Simulation summary

In the lab, AuScSn (F-43m) at ambient pressure shows a volume of 22.04 Å³/atom (diffraction).
Task: estimate the DFT-PBEsol result for half-Heusler AuScSn (F4̄3m, #216) (at a pressure of 8 GPa).
Answer: average volume per atom 20.6 Å³ per atom

Q: What does DFT-r2SCAN give for Mn₅NbTa₄ (P4/mmm, #123)?
A: The average volume per atom is 14.1 Å³ per atom.

Task: estimate the DFT-r2SCAN result for Mg2Zn3S4Te (R3m).
Answer: average volume per atom 22.5 Å³ per atom

Task: estimate the r2SCAN+rVV10 result for Cl₆Cs₂GeZn (Fm3̄m, #225).
Answer: average volume per atom 26.6 Å³ per atom

Task: estimate the DFT-HSE06 result for Cu₂In₂S₅Zn (Cm, #8).
Answer: average volume per atom 21.2 Å³ per atom

Q: What does r2SCAN+U give for FeNi₆O₇ (R3̄, #148)?
A: The average volume per atom is 9.3 Å³ per atom.

Task: estimate the DFT-HSE06 result for NSTa (P2₁3, #198).
Answer: average volume per atom 14.1 Å³ per atom

Q: What does SevenNet-l3i5+D3(BJ) (machine-learned potential) give for La2Zr2SiO9 (C2/m)?
A: The average volume per atom is 13.9 Å³ per atom.

Task: estimate the DFT-r2SCAN result for CuSc2TaN4 (Pbca).
Answer: average volume per atom 12.0 Å³ per atom

Task: estimate the DFT-r2SCAN result for HfOSTi (P3̄m1, #164).
Answer: average volume per atom 13.3 Å³ per atom

Task: estimate the PET-OMat-S (machine-learned potential) result for InRh₂Ta₂ (I4/mmm, #139).
Answer: average volume per atom 17.2 Å³ per atom

Q: What does DFT-r2SCAN give for Co₂Sn₂Zr (Pmmn, #59)?
A: The average volume per atom is 17.7 Å³ per atom.

Task: estimate the GAM result for Ag₄Te₄Ti (I4̄2m, #121) (under biaxial strain of -1.5% in the (110) plane).
Answer: average volume per atom 32.4 Å³ per atom

Task: estimate the DFT-r2SCAN result for KH2Te (Cmcm).
Answer: average volume per atom 23.6 Å³ per atom

Q: What does DFT-HSE06 give for Al₂Hf (P6/mmm, #191)?
A: The average volume per atom is 17.5 Å³ per atom.

Task: estimate the r2SCAN+U result for spinel CoFe2O4 (Fd-3m).
Answer: average volume per atom 10.8 Å³ per atom